Simulation summary

At the DFT-PBEsol level, β-lead(IV) oxide shows a frequency of the lowest Γ-point optical mode (negative values denote imaginary frequencies) of 20.76 1/cm.

At the PBEsol on HSE06 bands+SOC level, zinc-blende gallium(III) arsenide (+2.4% (001) biaxial strain) shows a 300 K electron mobility averaged over x, y and z of 10650 cm²/(V s), a mean mobility of electrons parallel to the strained plane at room temperature of 10240 cm²/(V s), an electron mobility μ_⊥ (perpendicular to the strained plane, T = 300 K) of 11480 cm²/(V s), a 300 K hole mobility μ_p, avg. over crystal directions of 1116 cm²/(V s), an average hole mobility in the strained plane at room temperature of 726.6 cm²/(V s) and an out-of-plane hole mobility at room temperature (normal to the strain plane) of 1895 cm²/(V s). As measured, unstrained GaAs (F-43m) has an electron mobility of 8000 cm²/(V s) (295 K, Hall mobility). As measured, unstrained GaAs (zincblende, F-43m) has a hole mobility of 400 cm²/(V s) (300 K, pure).

At the DFT-r2SCAN level, Zr₂GeTe₂ in R-3m shows a ρ_ph(300 K) along the best-conducting direction (r2SCAN) of 20.48 micro-ohm cm, a ratio of the largest to the smallest principal resistivity calculated with r2SCAN of 3.22, a phonon-limited resistivity at 77 K from the Ziman formula (r2SCAN) of 4.10 micro-ohm cm, a temperature coefficient of the phonon-limited resistivity at room temperature in r2SCAN of 0.363 % per K, a Drude momentum relaxation time at room temperature calculated with r²SCAN of 15.3 fs and an intraband plasma energy at the r2SCAN level of 3.47 eV.

At the DFT-r2SCAN level, MgCuGe in P4/nmm shows a mass density of 5.45 g/cm^3, a ΔE vs. competing phases of 7 meV atom⁻¹, a cohesive energy (E_coh) of 3.35 eV/atom and a D(E_F) of 0.28 per eV per atom.

At the DFT-r2SCAN level, Na₂ZrF₆ (disodium hexafluorozirconate) in P-62m shows a mass density of 4.14 g/cm^3, a ΔE vs. competing phases of 16 meV atom⁻¹ and a cohesive energy (E_coh) of 5.09 eV/atom.

At the r2SCAN+rVV10 level, Na₃SnS₃ in C2/m shows an E_form of -1.01 eV/atom.

At the DFT (LDA) level, Ti₂CuRuNi₂Al₂ in P4mm (1/1 superlattice) shows an average DOS within approximately ±0.4 eV of the Fermi level of 0.658 states/eV per atom and a largest on-site spin moment of 0.000 μ_B.

According to DFT-r2SCAN, B20 PdGa has an average volume per atom of 14.8 Å3/atom. Experimentally, it has a volume of 14.68 Å³/atom (295 K, diffraction).

According to derived from G0W0 from HSE06, NH4SnN2I3 in R3m (start: HSE06) has a G0W0 correction to the HSE06 band gap of 1.09 eV.

According to r2SCAN+rVV10, Zr substituting for Sc in YScTa2O8 in P2 (1 in 4) has a M_tot per cell of 1 μ_B and a largest on-site spin moment of 0.061 μ_B.

According to r2SCAN+U, Ag₃NiF₆ in P2₁/c has a ΔE vs. competing phases of 9 meV atom⁻¹.

According to DFT-r2SCAN, PbTeO3 in P21/c has a static dielectric constant κ of 18.9.

At the DFT-r2SCAN level, Si3AsP2Cl3 in P31m shows a net spin moment of 0.00 Bohr magnetons per atom.

According to DFT-r2SCAN, AcPtP in P213 has a net spin moment of 0.00 Bohr magnetons per atom.

At the DFT-r2SCAN level, PaNi in Cmcm shows an E_form of -0.32 eV/atom.

According to PET-MAD-S 1.6 (machine-learned potential), Ca₄S₃O in Pm-3m has a B_0 of 66 GPa.

At the DFT-r2SCAN level, K3NbWO7 in Cm shows a theoretical band gap of 1.88 eV.

At the DFT-HSE06 level, cristobalite-type boron arsenate shows a theoretical band gap of 6.96 eV.

At the DFT-r2SCAN level, NaVO3 in R3c shows an average volume per atom of 10.7 Å3/atom. Measurements on NaVO3 (Cc) find a volume of 13.74 Å³/atom (diffraction).

According to DFT-r2SCAN, Ti₆Cu₈Be₁₅ in Fm-3m has a CIELAB a* − b* of 0.00.

According to DFT-r2SCAN, a (0001)-oriented alpha-rhodium sesquioxide surface (slab thickness = 6.9 Å) has a surface electron affinity of 4.47 eV.

At the BEEF-vdW level, NaSrSb in P-62m shows a mass density of 3.91 g/cm^3.

At the r2SCAN+U level, Mg₄Cr₃O₁₃ in P-43m shows a mass density of 1.43 g/cm^3 and a ΔE vs. competing phases of 151 meV atom⁻¹.

According to DFT-PBEsol, CsLaRh4As4 in P4/mmm has a net spin moment of 0.00 Bohr magnetons per atom.